DFT results

| Formula | Symmetry | System | expt. | Method | Remark | Result |
|---|---|---|---|---|---|---|
| NaCsS | P4/nmm | valence-band holes | - | r2SCAN + SOC | - | Seebeck coefficient at 900 K (doping 1e+18 per cm³) 831 μV/K; Seebeck coefficient at 900 K (doping 1e+19 per cm³) 632 μV/K; Seebeck coefficient at 900 K (doping 1e+20 per cm³) 436 μV/K; Seebeck coefficient at 900 K (doping 1e+21 per cm³) 248 μV/K |
| La8Ir3PdTe4 | R-3m | - | - | r2SCAN+rVV10 | - | absorption of a small sphere in water (400 to 700 nm) 8.1 μm²/μm³; absorption of a small sphere in water (700 to 1350 nm) 9.6 μm²/μm³ |
| SiO2/Si(001) interface with In substituted for Si, modeled with a dimer | - | 1.69×10¹⁴ atoms/cm² | - | HSE06 hybrid DFT | a nearly equal site gives another shift; energies inside the insulator are largely the cost of charging the slab; an idealized interface; this method failed its lab check | energy relative to the main interface site (in place of Si, in the interior of Si) 0.20 eV; energy relative to the main interface site (in place of Si, in the third atomic layer of Si) 0.00 eV; energy relative to the main interface site (in place of Si, in the second atomic layer of Si) 0.06 eV |
| wurtzite BeO | - | - | band gap 10.6 eV (wurtzite) | r2SCAN0 | - | calculated band gap 11.1 eV |
| Al2CS | P-4m2 | at 300 K | - | r2SCAN meta-GGA | - | median free path (heat carriers) 130 nm; median speed (heat carriers) 4.6 km/s; median lifetime (heat carriers) 27 ps |
| Bi2Pt3Te2 | C2/m | - | - | r2SCAN meta-GGA | - | interband ε2 (3 eV) 12; interband ε2 (5 eV) 7.6 |
| Ni2Mg2Y3 | Cmmm | - | - | r2SCAN meta-GGA | - | log moment slope with log volume 0.58; hydrostatic bulk modulus 56.3 GPa |
| Al2Se3O12 | R-3 | - | - | r2SCAN meta-GGA | - | mean on site force constant (Al) 280 N/m; mean on site force constant (Se) 1001 N/m; mean on site force constant (O) 308 N/m |
| Ba2CaOsO6 | Fm-3m | - | - | r2SCAN meta-GGA | - | states at Fermi level with spin-orbit coupling 0.47 per eV per atom |
| SnGa5Ti4 | P4/m | - | - | r2SCAN meta-GGA | - | field gradient Vzz (Ti) 2.61 ×10²¹ V/m²; field gradient's asymmetry (Ti) 0.97; quadrupole coupling size (Ti) 15.6 MHz; highest NQR line (Ti) 3.00 MHz; field gradient Vzz (Sn) -13.2 ×10²¹ V/m²; field gradient's asymmetry (Sn) 0.00 |
| Sn2InCu2 | C2/c | - | - | r2SCAN meta-GGA | - | field gradient Vzz (Cu) -2.72 ×10²¹ V/m²; field gradient's asymmetry (Cu) 0.13; quadrupole coupling size (Cu) 14.5 MHz; highest NQR line (Cu) 7.25 MHz; field gradient Vzz (In) 15.1 ×10²¹ V/m²; field gradient's asymmetry (In) 0.14 |
| CuPt2Ge | Fmmm | - | - | r2SCAN meta-GGA | - | resistivity times mean free path along worst axis 19.0 ×10⁻¹⁶ Ω m² |